First-principles data

- orthorhombic Ga5InN3As3 in Pmm2: SevenNet-0 (machine-learned potential) (remark: without LO-TO splitting) top zone-centre optical mode 395 cm^-1
- CsTl5O8 in C2/m: r²SCAN shifted to the HSE06 gap refractive index in the long-wavelength limit 2.34, high-frequency dielectric constant 5.50, refractive index at 589 nm 2.65, static electronic birefringence 0.053, 589 nm birefringence 0.049, direct absorption edge (α = 1 μm⁻¹) 1.61 eV
- RbCoMoCl6 in C2: r²SCAN+U+rVV10 ΔE_hull 24 meV/atom, crystallographic density D_x 2.95 g cm⁻³
- orthorhombic OsRuRbO6 in Imma: DFT-r2SCAN total magnetic moment per atom 0.00 μB/atom
- orthorhombic ZnB4O7 in Cmcm: DFT-r2SCAN crystallographic density D_x 4.04 g cm⁻³, ΔE vs. competing phases 28 meV/atom, cohesive energy E_c 6.22 eV/atom
- trigonal VTiAs2 in P-3m1: DFT-r2SCAN atomic volume 17.3 Å³/atom
- hexagonal InScS2 in P6_3/mmc: DFT-r2SCAN wavenumber of the most intense infrared band 222 cm^-1, integrated intensity of the strongest infrared absorption band 1987 km/mol, ΣI_IR 3140 km/mol, highest longitudinal-optic (LO) polar mode frequency 367 cm^-1
- monoclinic Ge5Te4Se in C2/m, n-type conduction: r²SCAN + spin-orbit coupling (remark: The undoped crystal's own electrons and holes change the coefficient by 10 μV/K or more up to 10¹⁸ per cm³ at 300 K, up to 10¹⁹ at 600 K and up to 10²⁰ at 900 K, and the second set's often at heavier doping and lower temperature too. Those values, of which some even have their sign reversed, hang on the gap, and on giving electrons and holes the same relaxation time. r2SCAN usually makes a gap too narrow. HSE06 gives these bands a gap of 0.28 eV) maximum power factor per unit relaxation time (PF/τ) at 300 K 39 ×10¹⁰ W/(m K² s), maximum power factor per unit relaxation time (PF/τ) at 600 K 130 ×10¹⁰ W/(m K² s), maximum power factor per unit relaxation time (PF/τ) at 900 K 220 ×10¹⁰ W/(m K² s)
- Ce2PdS4 in Fdd2: DFT-HSE06 theoretical electronic band gap 0.32 eV
- orthorhombic Ag3AsSe4 in Pmn2_1, Cr atom occupying an As lattice site, growth conditions giving the lowest defect formation energy: r²SCAN+rVV10 with HSE06 band edges formation energy (E_F = E_g/2) 1.29 eV
- rhombohedral In2Pd3Mg2 in R-3m: DFT-r2SCAN abs(C_Q) for In 225 MHz, highest In NQR frequency 37.5 MHz
- rocksalt MgTe, uniaxially strained by +1% along [001]: DFT-HSE06 photon energy at which the absorption coefficient reaches 10 μm⁻¹ 3.141 eV, 589 nm reflectivity 25.14 %, refractive index at 589 nm 3.011, extinction coefficient at 589 nm 0.000, refractive index at 193 nm 2.003, extinction coefficient at 193 nm 2.709
- trigonal CsSbP2O8(10-10) surface in P-3, top layer O (out of PO2), then PO (out of PO2) and O: DFT-r2SCAN change in distance of the outermost O atoms from the slab midplane on relaxation -1.20 Å
- tetragonal Zr4O5N2 in I4cm: DFT-r2SCAN ab-plane effective electron mass 0.80 m_0, effective electron mass in the c direction 1.0 m_0
- orthorhombic SnCu2Sc2 in Cmmm: DFT-r2SCAN mean Sc Bader volume 11.9 Å^3, mean Cu Bader volume 18.2 Å^3, mean Sn Bader volume 30.7 Å^3
- a-In–Ga–Zn–O (14.3 at.% In, 14.3 at.% Ga, 14.3 at.% Zn and 57.1 at.% O), Sn atom occupying an In site: DFT-HSE06 (remark: this method failed its lab check; a learned potential made the glass; only 3 of 6 sites gave a value) σ[ε(0/-1)] over sites, level referenced to the VBM 0.42 eV
- Ta5GeB2 in I4/mcm, (001) surface, ending in 2 Ta over TaB2: DFT-r2SCAN workfunction 4.41 eV
- trigonal Mo2ScCsO8 in P-3m1, Mg atom occupying a Sc lattice site, growth conditions giving the lowest defect formation energy: r²SCAN with HSE06 band edges (remark: further charges may be stable) formation energy (E_F = E_g/2) 0.62 eV
- K2PtS2 in Immm: DFT-r2SCAN theoretical minimum direct band gap 2.14 eV, theoretical electronic band gap E_g with SOC included 1.49 eV
- tetragonal Ni3Fe2 in P4/mmm: DFT-r2SCAN bulk modulus B 202 GPa
- CsRbLa2O4 in P-6m2, +1.5% biaxial strain in the (0001) plane: DFT-r2SCAN low-frequency dielectric constant 21.1
- 1T-TaTe2 in P-3m1: r²SCAN+rVV10 atomic volume 27.3 Å³/atom [observed: TaTe2 (C2/m): volume 26.32 Å³/atom (diffraction)]
- orthorhombic Rh4RuLa2B4 in Fmmm: DFT-r2SCAN mean interband ε″ (800–2500 nm) 31
- cubic RuVAs in F-43m, N atom occupying an As lattice site: r²SCAN with HSE06 band edges (remark: further charges may be stable) zero-phonon energy for electron capture at a centre of charge +2 0.86 eV, reorganization energy for electron capture by the q = +2 defect 0.13 eV, mean phonon energy of the q → q − 1 electron-capture transition with q = +2 26 meV, lower limit on the Huang–Rhys factor for electron capture by a center of charge +2 5.1, classical barrier for nonradiative electron capture in the +2 charge state 0.97 eV, emission peak energy for radiative electron capture in charge state +2 0.72 eV
- trigonal Bi2Pd4Ba3Sb2 in P-3m1: r²SCAN+rVV10 real part of the dielectric function at 633 nm 0.33, ε_2 at 633 nm 12
- Ti5Si3 on CdSe(10-10): DFT-r2SCAN interface energy E_int 0.45 J m⁻²
- tetragonal ZrMg6Ca in P4/mmm: DFT-r2SCAN atomic volume 24.3 Å³/atom
- Ca2ZnSb2 in Pm: DFT-HSE06 theoretical electronic band gap 0.10 eV
- Li2SiWO6 in R-3, R-3 order with 100% unlike pairs: MACE-MPA-0 (machine-learned potential) atomic volume 10.8 Å³/atom
- GaAl2As3 in Cc: DFT-r2SCAN C46 -12.8 GPa
- Sc4MgSb5 in Immm: r²SCAN+rVV10 EFG tensor eigenvalue V_zz for Mg -0.31 ×10²¹ V/m², EFG asymmetry (Mg) 0.24, abs(C_Q) for Mg 1.49 MHz, highest Mg NQR frequency 0.443 MHz
- monoclinic SnHf3O8 in P2, P atom occupying an O lattice site (site 1 of 4), 1 in every 16 substituted: DFT-PBEsol substitutional energy 8.19 eV